Computed values

1. LaPtSn2Si in I4mm: PET-OMat-S (machine-learned potential) G_VRH 32.26 GPa, Hill Young's modulus E_H 85.92 GPa, elastic constant C11 125.3 GPa, elastic constant C12 59.59 GPa, elastic constant C13 67.44 GPa, elastic constant C33 127.0 GPa
2. monoclinic SnSr₂O₂Se₂ in C2/m, conduction electrons: r²SCAN + spin-orbit coupling maximum power factor per unit relaxation time (PF/τ) at 300 K 17 ×10¹⁰ W/(m K² s), maximum power factor per unit relaxation time (PF/τ) at 600 K 37 ×10¹⁰ W/(m K² s), maximum power factor per unit relaxation time (PF/τ) at 900 K 55 ×10¹⁰ W/(m K² s)
3. tetragonal IrSr₂O₄ in I4₁/acd: r2SCAN compression modulus 142 GPa; vs experiment: bulk modulus 162 GPa (20 K, synchrotron powder XRD in a diamond anvil cell with helium)
4. KPtF6 in R-3m: HSE06 calculated lowest direct bandgap 1.35 eV
5. monoclinic Al₃V₂ in C2/m, -2% uniaxial strain along [001]: r2SCAN longest V bond length in the first coordination shell 2.710 Å, average lateral strain 0.607 %
6. monoclinic ZnPd₂Ca₈ in Cm: r2SCAN (remark: elastically unstable) elastic constant C11 46.6 GPa, elastic constant C12 18.3 GPa, elastic constant C13 16.6 GPa, elastic constant C22 50.6 GPa, elastic constant C23 15.3 GPa, elastic constant C33 33.0 GPa
7. Ca2SiO4 in P21/m: r2SCAN B/G 2.53, longitudinal wave velocity 6.24 km/s, v_t 3.17 km/s, Debye velocity 3.56 km/s, Debye temperature 451 K, κ_L,min 1.3 W/mK
8. Co5Cu2 in Immm, (100) surface, 4.9 Å film: PBEsol work function Φ 4.55 eV
9. tetragonal TiCaO₃ perovskite, -0.75% uniaxial strain along [110]: HSE06 (remark: without LO-TO splitting) maximum zone-center phonon frequency (no LO-TO splitting) 866 cm-1
10. tetragonal Pt₄Sr₂Si₃ in I-4m2: r2SCAN compression modulus 118 GPa
11. B2 VRu in Pm-3m: PBEsol mean atomic volume 13.1 A^3/atom; vs experiment: volume 13.50 Å³/atom (diffraction)
12. monoclinic Zn₃MgNa₂KRbP₄ in Cm: PBEsol (remark: doubtful) static dielectric constant ε_0 15.5